{"formula": "Mo2TeSeS2", "sg": "P3m1", "case": "at a temperature of 600 K", "xc": "r2SCAN+rVV10", "median v_g (heat carriers, highest-κ direction) [km s⁻¹]": 2.6, "median lifetime of the phonons responsible for heat conduction along the easiest heat-flow direction [ps]": 14}
{"formula": "K3AuS2", "sg": "R-3c", "xc": "r2SCAN+rVV10", "S NQCC (absolute value) [MHz]": 17.3, "maximum sulfur nuclear quadrupole resonance (NQR) frequency [MHz]": 8.64}
{"formula": "BaPd6Al12", "sg": "R-3m", "xc": "r2SCAN meta-GGA", "400–700 nm absorption cross section per volume of a sphere in water in the small-particle limit [μm²/μm³]": 13, "700–1350 nm absorption cross section per volume of a sphere in water in the small-particle limit [μm²/μm³]": 3.9}
{"formula": "Zn0.5Ge0.26In0.13Sn0.11O1.435 glass", "xc": "r2SCAN+rVV10", "remark": "a learned potential made the glass", "harmonic c_V at 100 K [kJ/(kg K)]": 0.208, "harmonic c_V at 150 K [kJ/(kg K)]": 0.297, "harmonic c_V at 200 K [kJ/(kg K)]": 0.365, "harmonic c_V at 250 K [kJ/(kg K)]": 0.416, "harmonic c_V at 300 K [kJ/(kg K)]": 0.454, "harmonic c_V at 400 K [kJ/(kg K)]": 0.502}
{"formula": "Y6ZnS5", "sg": "C2/m", "xc": "r2SCAN meta-GGA", "ε_2 at 3 eV excluding the intraband (Drude) term": 4.3, "ε_2 at 5 eV excluding the intraband (Drude) term": 4.2}
{"formula": "HfSn2S6", "sg": "R-3", "xc": "r2SCAN+D3(BJ)", "lowest zone-centre optic mode frequency (negative when imaginary) [cm^-1]": 33.02}
{"formula": "Li4Ca(BO3)2", "sg": "Pnnm", "case": "N on O's site, site 4g at 0.25 0.86 0, in the growth that favours it most", "xc": "r2SCAN with HSE06 band edges", "ΔE_f(q = +2) with the Fermi energy at the VBM [eV]": 1.86, "ΔE_f(q = +1) with the Fermi energy at the VBM [eV]": 1.35, "ΔE_f(q = 0) with the Fermi energy at the VBM [eV]": 2.13, "ΔE_f(q = -1) with the Fermi energy at the VBM [eV]": 5.35}
{"formula": "AgGaAl4S8", "sg": "P-42m", "case": "electrons in the conduction band", "xc": "r2SCAN+SOC", "thermopower at 600 K for a doping level of 1e+18 cm⁻³ [μV K⁻¹]": -585, "thermopower at 600 K for a doping level of 1e+19 cm⁻³ [μV K⁻¹]": -390, "thermopower at 600 K for a doping level of 1e+20 cm⁻³ [μV K⁻¹]": -220, "thermopower at 600 K for a doping level of 1e+21 cm⁻³ [μV K⁻¹]": -114}
{"formula": "Al6AsSb5", "sg": "P3m1", "xc": "GGA-PBEsol", "effective mass of electrons [m₀]": 0.12}
{"formula": "thallium(III) chloride", "sg": "C2/m", "xc": "r2SCAN+rVV10 shifted to the HSE06 gap", "refractive index in the long-wavelength limit": 1.99, "clamped-ion dielectric permittivity ε(∞)": 3.95, "refractive index at 589 nm": 2.07, "zero-frequency electronic birefringence Δn(0)": 0.020, "optical anisotropy Δn (589 nm)": 0.018, "Abbe number V_d": 16}
{"formula": "Sc3CoC4", "sg": "Immm", "xc": "r2SCAN meta-GGA", "average on-site harmonic force constant for scandium [N/m]": 210, "average on-site harmonic force constant for cobalt [N/m]": 218, "average on-site harmonic force constant for carbon [N/m]": 269}
{"formula": "AuAt", "sg": "C2/m", "xc": "r2SCAN+rVV10", "electron effective mass parallel to the layers [m₀]": 0.31, "electron DOS effective mass [m₀]": 0.33, "CB effective density of states at 300 K [cm^-3]": 4.7e+18, "E_CB2 − E_CB1 [eV]": 0.51, "m_h* [m₀]": 0.37, "effective mass of holes within the layers [m₀]": 0.33}
{"formula": "cubic magnesium silicide", "case": "(001) biaxial strain, ε = -1%", "xc": "WC", "remark": "doubtful: the gap is so narrow that the bands may be crossed or inverted", "computed band-gap energy [eV]": 0.1, "observed": "unstrained Mg2Si (Fm-3m): band gap = 0.71 eV (polycrystal)"}
{"formula": "Ca2PdAu", "sg": "Fm-3m", "xc": "r2SCAN meta-GGA", "ε′(633 nm)": -13, "imaginary part of the dielectric function at 633 nm": 10}
{"formula": "Zn2PI", "sg": "Pna21", "xc": "r2SCAN+rVV10", "bulk modulus B [GPa]": 45}
{"formula": "RbCuScCl6", "sg": "C2", "xc": "r2SCAN+rVV10", "shortest Cu–Cl bond length [Å]": 2.28, "shortest Sc–Cl bond length [Å]": 2.41, "shortest Rb–Cl bond length [Å]": 3.21}